{"formula": "rhombohedral BiI3", "sg": "R-3", "observed": "smallest direct gap 1.96 eV (single crystal, spectroscopic ellipsometry), band gap 1.67 eV", "xc": "HSE06", "calculated minimum vertical gap between the valence and conduction bands [eV]": 3.09, "calculated band gap with SOC [eV]": 1.80, "calculated minimum direct band gap with spin-orbit coupling [eV]": 1.88}
{"formula": "SrMg14VO16", "sg": "Pmmm", "xc": "r2SCAN+U", "one-dimensional r.m.s. amplitude of vibration of strontium atoms at 298 K [Å]": 0.067, "one-dimensional r.m.s. amplitude of vibration of magnesium atoms at 298 K [Å]": 0.070, "one-dimensional r.m.s. amplitude of vibration of vanadium atoms at 298 K [Å]": 0.056, "one-dimensional r.m.s. amplitude of vibration of oxygen atoms at 298 K [Å]": 0.076}
{"formula": "B27 TiSi", "observed": "band gap 0 eV (metallic, no gap)", "xc": "PBEsol+DMFT at 600 K with a fixed double counting, paramagnetic", "DMFT gap in the paramagnetic phase [eV]": 0.0, "mass renormalisation factor within DMFT": 1.15, "DMFT Sommerfeld coefficient per mole of formula units [mJ/(mol K²)]": 1.4, "maximum instantaneous local moment along a single axis (DMFT) [Bohr magnetons]": 1.64, "largest long-lived local moment along one axis in paramagnetic DMFT [Bohr magnetons]": 0.06}
{"formula": "Rb3U2NpS6", "sg": "C2/m", "xc": "r2SCAN+rVV10", "U–S nearest-neighbor distance [Å]": 2.83, "Np–S nearest-neighbor distance [Å]": 2.84, "Rb–S nearest-neighbor distance [Å]": 3.32}